Simulation summary

C4H6ClCuN10 (P2/c, #13), electrons by r²SCAN + SOC (remark: The undoped crystal's own electrons and holes change the coefficient by 10 μV/K or more up to 10¹⁸ per cm³ at 300 K, up to 10²⁰ at 600 K and up to 10²¹ at 900 K, and the second set's often at heavier doping and lower temperature too. Those values, of which some even have their sign reversed, hang on the gap, and on giving electrons and holes the same relaxation time. r2SCAN usually makes a gap too narrow. HSE06 gives these bands a gap of 1.34 eV; The electrons are so heavy that they may hop rather than move in bands, which the calculation assumes) => thermopower at 600 K for a doping level of 1e+18 cm⁻³ 216 μV K⁻¹, thermopower at 600 K for a doping level of 1e+19 cm⁻³ 137 μV K⁻¹, thermopower at 600 K for a doping level of 1e+20 cm⁻³ -254 μV K⁻¹, thermopower at 600 K for a doping level of 1e+21 cm⁻³ -140 μV K⁻¹
MgMoO4 (magnesium molybdate) (C2/c, #15) by r²SCAN+D3(BJ) => calculated minimum vertical band gap 3.393 eV [measured: MgMoO4 (C2/m): optical gap 4.97 eV (the energy at which the edge's Urbach tails converge, from 100 to 500 K, by optical absorption, on a single crystal)]
La-Mg-In compound La2MgIn8 (P4/mmm, #123) by r2SCAN meta-GGA => superconducting gap variation across the Fermi surface (r2SCAN, SOC-corrected where applicable) 36 %, London magnetic penetration depth of the defect-free crystal (r2SCAN plus any SOC correction) 51 nm, intrinsic coherence length ξ0 (r²SCAN, SOC-corrected where applicable) 463 nm, r2SCAN λ⟨ω²⟩ with spin-orbit correction where applied 65 meV², electron-phonon-coupling-weighted log-average phonon energy 7.8 meV
Gd2W2O9 (P21/c), at 600 K by r2SCAN meta-GGA => lattice thermal conductivity along the a axis 2.2 W/(m·K), b-axis lattice thermal conductivity 1.2 W/(m·K), c-axis lattice thermal conductivity 1.9 W/(m·K)
CuPt-ordered In0.5Ga0.5P, interstitial hydrogen by r²SCAN with HSE06 band edges => (+1/-1) defect level above the top of the valence band 1.13 eV, (+1/-1) defect level below the bottom of the conduction band 0.36 eV
Yb-Sn compound Yb5Sn3 (I4/mcm, #140) by r2SCAN meta-GGA => electron population outside the atomic regions per formula unit 0.02
C24H18Cu2I2N4O3 (C2) by r²SCAN+rVV10 => ρ_calc 2.38 g cm⁻³
cerium silver chloride CeAgCl5 (C2/c, #15) by r²SCAN+rVV10 => EFG Vzz (Ag) 3.96 ×10²¹ V/m², η of the EFG at Ag 0.91, EFG Vzz (Ce) 11.8 ×10²¹ V/m², η of the EFG at Ce 0.19
ScVO4 (scandium vanadate) (Pnma, #62) by r²SCAN+rVV10 => volume per atom 13.0 Å³/atom [measured: ScVO4 (I41/amd): volume 11.72 Å³/atom (diffraction)]
Ni-Ru-Al compound NiRu2Al3 (P-3m1, #164) by HSE06 hybrid DFT => density of states N(E) averaged over approximately EF ± 0.2 eV 0.184 states/eV per atom
silver gold indium antimonide Ag2Au6InSb (C2, #5) by r²SCAN-L => density of states N(E) averaged over approximately EF ± 0.4 eV 0.271 states/eV per atom
scandium bismuth selenide Sc2BiSe (R-3m, #166) by r2SCAN meta-GGA => volume-specific absorption cross-section σ_abs/V of a small sphere in H₂O (400–700 nm) 15 μm²/μm³, volume-specific absorption cross-section σ_abs/V of a small sphere in H₂O (700–1350 nm) 8.8 μm²/μm³